Compound & Symmetry & System & Theory & Remark & Result & observed \\
\hline
Mg$_{5}$GaSn & C2/m & - & r²SCAN & - & magnetization M 0.00 μB per atom & - \\
Sc3Se2S2 & C2/m & - & r²SCAN+rVV10 & - & spin polarization P of the electric current (P < 0 for minority spin) 0.00 %; rms Fermi velocity 4.90 10⁵ m/s; min. plasma freq. over all directions 2.87 eV; resistivity scaling figure of merit ρ$_{0}$ × λ 25.1 10⁻¹⁶ Ω m²; product of bulk resistivity and mean free path along the most favourable axis 21.0 10⁻¹⁶ Ω m²; product of bulk resistivity and mean free path along the least favourable axis 30.1 10⁻¹⁶ Ω m² & - \\
MnPtSi & Pnma & - & r²SCAN & - & Mn-site V$_{zz}$ -1.32 ×10²¹ V/m²; size of the Mn NMR quadrupolar coupling C$_{Q}$ 10.6 MHz; highest nuclear quadrupole resonance frequency of manganese 3.15 MHz; Si-site V$_{zz}$ 1.39 ×10²¹ V/m²; silicon electric field gradient (EFG) asymmetry parameter 0.69 & - \\
AgAl$_{5}$Te$_{8}$ & P$\bar{4}$2m & - & r²SCAN+rVV10 & - & Ag-site V$_{zz}$ -2.40 ×10²¹ V/m²; silver electric field gradient (EFG) asymmetry parameter 0.00 & - \\
YVO4 & I41/amd & at 3 GPa & LDA & - & computed energy gap 2.71 eV & YVO4 (I41/amd) at ambient pressure: band gap = 3.5 eV (host of activated phosphor) \\
Ca2WO5 & C2 & - & r²SCAN & - & bulk modulus B 85 GPa & - \\
weissbergite (TlSbS$_{2}$) & P$\bar{1}$ & - & r²SCAN and r²SCAN+rVV10 & - & ε(0) 46.3 & static permittivity = 11.891 (300 K) \\
NaCdCrCl$_{6}$ & P$\bar{3}$1c & - & r²SCAN+U+rVV10 & - & average volume per atom 23.4 A^3/atom & - \\
ordered La$_{2}$S$_{0.5}$Se$_{2.5}$ & Immm & (1 0 0) facet, 8.6 Å film & HSE & - & computed energy gap 2.42 eV & - \\
Cd3BeTe4 & I-42m & Cd on Te's site & HSE & - & (+2/+1) defect level above the top of the valence band 1.05 eV; (+2/+1) defect level below the bottom of the conduction band 1.01 eV; (+1/0) defect level above the top of the valence band 1.09 eV; (+1/0) defect level below the bottom of the conduction band 0.98 eV; (0/-1) defect level above the top of the valence band 1.65 eV; (0/-1) defect level below the bottom of the conduction band 0.41 eV & - \\
Mn$_{2}$Cu$_{9}$Sb & P4/mmm & - & SevenNet-0 (machine-learned potential) & without LO-TO splitting & highest optical phonon frequency at Γ 226 cm⁻¹ & - \\
Sr4Al6O12Te & I-43m & - & r²SCAN & - & Sr RMS displacement per axis at 298 K 0.109 angstrom; Al RMS displacement per axis at 298 K 0.074 angstrom; O RMS displacement per axis at 298 K 0.107 angstrom; Te RMS displacement per axis at 298 K 0.148 angstrom & - \\
MoTaS4 & P-6m2 & -1.5% uniaxial strain along [0001] & r²SCAN+rVV10 & - & electronic DOS in a window of about ±0.2 eV centered on the Fermi energy 0.390 states/eV per atom; strain energy per atom 0.905 meV atom⁻¹; uniaxial stress (+ tensile, − compressive) -0.899 GPa & - \\
wurtzite ZnTe & P63mc & I on Te's site & r²SCAN+rVV10 with HSE06 band edges & - & (+1/-1) defect level above the top of the valence band 2.10 eV; (+1/-1) defect level below the bottom of the conduction band 0.25 eV & - \\
Mn$_{2}$(SO$_{4}$)(OH)$_{2}$ & C2/c & - & r²SCAN+U & - & single-crystal elastic constant C44 40.6 GPa; single-crystal elastic constant C55 34.2 GPa; single-crystal elastic constant C66 33.6 GPa; single-crystal elastic constant C15 6.4 GPa; single-crystal elastic constant C25 -2.2 GPa; single-crystal elastic constant C35 16.3 GPa & - \\
Tl$_{3}$TaSe$_{2}$S$_{2}$ & Fmm2 & - & r²SCAN+rVV10 & - & average volume per atom 29.3 A^3/atom & - \\
Zr$_{4}$Ag & C2/m & - & r²SCAN & metallic, and in good metals electrons carry most of the heat & bulk modulus divided by modulus of rigidity 2.81; speed of sound (longitudinal) 4.51 km s⁻¹; transverse speed of sound 2.22 km s⁻¹; Debye velocity 2.49 km s⁻¹; Θ$_{D}$ 265 K; minimum lattice contribution to the thermal conductivity 0.63 W m⁻¹ K⁻¹ & - \\
GdScO$_{3}$ & P6$_{3}$cm & - & r²SCANh & - & average volume per atom 13.7 A^3/atom & GdScO3 (Pnma): volume = 12.47 Å³/atom (diffraction) \\
amorphous 56.8SnO$_{2}$-16.7In$_{2}$O$_{3}$-19.8HfO$_{2}$-6.8Ga$_{2}$O$_{3}$ (mol%) & - & - & r²SCAN+rVV10 & a learned potential made the glass & harmonic phonon specific heat at 500 K 0.416 J/(g K); harmonic phonon specific heat at 600 K 0.429 J/(g K) & - \\
amorphous Si28Sr26Al23Zr23 oxide & - & - & r²SCAN+rVV10 & a learned potential made the glass & mass density 3.79 g/cm³ & - \\
PdSnS4 & C2/m & - & r²SCAN+SOC & - & valence-band spin-splitting energy 0.00 meV; coefficient α of the SOC-induced valence-band spin splitting 0.00 eV Å; conduction-band spin splitting Δ$_{c}$ 0.00 meV; conduction-band spin-splitting constant α 0.00 eV Å & - \\
Sc$_{5}$HfAl$_{2}$ & Pbam & - & r²SCAN & - & Sc spin moment magnitude (with SOC) 0.41 μB; Hf spin moment magnitude (with SOC) 0.47 μB; total spin mag. moment incl. SO coupling 3.54 μB per formula unit & - \\
MgNiGeO$_{4}$ & Imma & at 300 K & r²SCAN+U & - & a-axis lattice thermal conductivity 32 W m⁻¹ K⁻¹; b-axis lattice thermal conductivity 34 W m⁻¹ K⁻¹; lattice thermal conductivity κ$_{l}$ in the c direction 32 W m⁻¹ K⁻¹ & - \\
sinoite (Si$_{2}$N$_{2}$O) & - & F atom occupying an O lattice site complexed with a N vacancy (FO–VN) & HSE & F_O–v_N can rearrange into a lower defect; v_N(0) can rearrange into a lower defect; v_N can rearrange into a lower defect & E$_{bind}$ (F$_{\mathrm{O}}^{-1}$ + V$_{\mathrm{N}}^{0}$ ⇌ (F$_{\mathrm{O}}$–V$_{\mathrm{N}}$)$^{-1}$, positive = bound) 1.35 eV & - \\
Mg6CuIn3 & P21/m & - & r²SCAN & - & density of states at the Fermi energy 0.37 per eV per atom & - \\
V$_{8}$Al$_{4}$C$_{3}$N & P$\bar{3}$m1 & - & r²SCAN & - & density of states at the Fermi energy 0.58 per eV per atom & - \\
C$_{18}$H$_{26}$N$_{4}$NiO$_{4}$ & P$\bar{1}$ & - & r²SCAN+rVV10 & - & E_above_hull 142 meV atom⁻¹; E$_{coh}$ 4.68 eV per atom; ρ 1.52 g/cm³ & - \\
SrGe$_{6}$N$_{8}$ & Imm2 & - & r²SCAN & - & conduction-band Fröhlich electron–phonon coupling constant 2.92; conduction-band polaron binding energy 118 meV; e⁻ polaron eff. mass 1.8 m₀; valence-band Fröhlich constant 4.02; hole polaron binding energy 167 meV; average longitudinal optical (LO) phonon energy 39 meV & - \\
Ti$_{2}$Al & P6$_{3}$/mmc & - & r²SCAN & - & mean interband ε″ (800–2500 nm) 25 & - \\
CrP$_{2}$O$_{7}$ & P2$_{1}$/c & temperature: 300 & r²SCAN+U & - & four-phonon scattering fraction for heat-carrying modes at room temperature from the Boltzmann transport equation with r2SCAN+U 16.4 %; phonon mean free path at 50% cumulative lattice thermal conductivity at room temperature (BTE, r2SCAN+U) 52.2 nm & - \\
NaCdSb & Pnma & - & r²SCAN+rVV10 & - & bulk modulus divided by modulus of rigidity 2.19; speed of sound (longitudinal) 3.36 km s⁻¹; transverse speed of sound 1.79 km s⁻¹; Debye velocity 2.00 km s⁻¹; Θ$_{D}$ 200 K; minimum lattice contribution to the thermal conductivity 0.44 W m⁻¹ K⁻¹ & longitudinal speed of sound = 2.836 km/s (ceramic, measured speed of sound), transverse speed of sound = 1.56 km/s (at room temperature, by ultrasonic echoes), mean speed of sound = 1.743 km/s (polycrystal) \\
NaCP & Cm & at 0.5 GPa & optPBE-vdW & doubtful & directional harmonic mean hole mass ⟨1/m$_{h}$*⟩⁻¹ 1.700 m₀ & - \\